r2SCAN meta-GGA gives BaAl2Sb2O7 [R32] an E_f of -2.5 eV atom⁻¹.
r2SCAN meta-GGA predicts that LiCmO2 [P2_1/c] has a number of electrons in occupied 6d states per curium atom of 1.3, an occupied Cm 6d band center relative to the VBM of -3.08 eV, a number of electrons in occupied 5f states per curium atom of 7.1, an occupied Cm 5f band center relative to the VBM of -0.97 eV, an O 2p orbital occupancy per atom of 5.0 and a band center ε_2p − E_VBM of occupied O states of -2.54 eV.
PBEsol+DMFT at 600 K with a fixed double counting predicts that Co5AlSi2 [P4/mmm] (double counting: fixed, bands: pbesol, kelvin: 600) has a magnetic-ion character at the poorer band edge in DMFT, set to 0 if gapless or if a wide band determines the gap of 0.00 %.
r²SCAN+rVV10 gives Zr2SbSe6 [C2/m] a DOS at the Fermi level (SOC included) of 0.25 per eV per atom.
r2SCAN meta-GGA gives Ta3Au [P4/mmm] an average DOS within approximately ±0.2 eV of the Fermi level of 0.864 states/eV per atom and an avg. Fermi velocity vF of 3.769 10⁵ m/s.
r2SCAN meta-GGA gives the (110) surface of AuCu3-type YSn3 [Pm-3m] (ending in half a plane of Sn over YSn) a surface energy σ of 0.6 J/m2.
DD-r²SCANH predicts that MgAl2O4 [Cmmm] has a DD-r²SCANH direct–fundamental gap difference Eg,dir − Eg of 0.08 eV.
r²SCAN + SOC gives Rb2PbSi2O7 [C2/c] a VB spin splitting of 0.00 meV, a k-linear spin-splitting coefficient of the valence band of 0.00 eV Å, a SOC-induced conduction-band spin splitting of 0.00 meV and a SOC-induced spin-splitting parameter α (conduction band) of 0.00 eV Å.
TASK gives 2H-MoTe2 [P6_3/mmc] (uniaxial strain ∥ [0001]: +2%) a calculated smallest valence-to-conduction band gap at the same k-point of 1.162 eV. Experimentally, unstrained MoTe2 (P63/mmc) has a smallest direct gap of 1.06 eV (spectroscopic ellipsometry).
r2SCAN meta-GGA predicts that SrSc2O2 [Pmmn] has a V/N of 20 Å³/atom.
r²SCAN+rVV10 predicts that BaVSe3 [Cmc21] has a Ba-5d N(EF) per eV per Ba atom of 0.009, a V-3d N(EF) per eV per V atom of 0.11 and a Se-4p N(EF) per eV per Se atom of 0.029.
r²SCAN + SOC gives holes in K2AgTaS4 [Fddd] a Seebeck coefficient at room temperature and a carrier concentration of 1e+18 cm⁻³ of 610 uV/K, a Seebeck coefficient at room temperature and a carrier concentration of 1e+19 cm⁻³ of 412 uV/K, a Seebeck coefficient at room temperature and a carrier concentration of 1e+20 cm⁻³ of 221 uV/K and a Seebeck coefficient at room temperature and a carrier concentration of 1e+21 cm⁻³ of 76 uV/K.